{"formula": "TaFeGe", "sg": "Pnma", "xc": "r²SCAN", "B0 [GPa]": 185}
{"formula": "Mn2Fe2Tc2O9", "sg": "P-3c1", "xc": "r²SCAN", "B0 [GPa]": 187}
{"formula": "Tb4Bi3", "sg": "I-43d", "xc": "r2SCAN+rVV10", "B0 [GPa]": 65}
{"formula": "CoNiSiP", "sg": "Pmc2_1, #26", "xc": "r²SCAN", "B0 [GPa]": 195}
{"formula": "defect chalcopyrite CdGa2Se4", "sg": "I-4", "xc": "r2SCAN+rVV10", "B0 [GPa]": 41, "measured": "bulk modulus 41.5 GPa (experimental value quoted from Grzechnik et al.)"}
{"formula": "Ti3MoCN3", "sg": "Pmm2, #25", "xc": "PBEsol", "B0 [GPa]": 307}
{"formula": "BaScGe2", "sg": "Cmcm, #63", "xc": "PBEsol", "B0 [GPa]": 50}
{"formula": "CaMgAgEu", "sg": "F-43m", "xc": "HSE06", "remark": "not the ground state", "B0 [GPa]": 24}
{"formula": "Ti4O7", "sg": "P1", "xc": "r2SCAN+U", "B0 [GPa]": 187}
{"formula": "BaSr2IrO5", "sg": "Immm, #71", "xc": "r²SCAN", "B0 [GPa]": 124}
{"formula": "Zr2O(PO4)2", "sg": "Cmce", "xc": "r2SCAN+rVV10", "B0 [GPa]": 163}
{"formula": "CaNi2P2", "sg": "I4/mmm, #139", "xc": "r2SCAN+rVV10", "B0 [GPa]": 130}
{"formula": "Zr4GeP", "sg": "P4/mcc", "xc": "r²SCAN", "B0 [GPa]": 134}
{"formula": "Ti4AgAl5", "sg": "P4/mmm", "xc": "PBEsol", "B0 [GPa]": 119}
{"formula": "ordered Mg0.25Cd0.75Te", "sg": "I-42m, #121", "xc": "r2SCAN+rVV10", "B0 [GPa]": 42}
{"formula": "La2PdSb2", "sg": "P6_3mc, #186", "xc": "r2SCAN+rVV10", "B0 [GPa]": 73}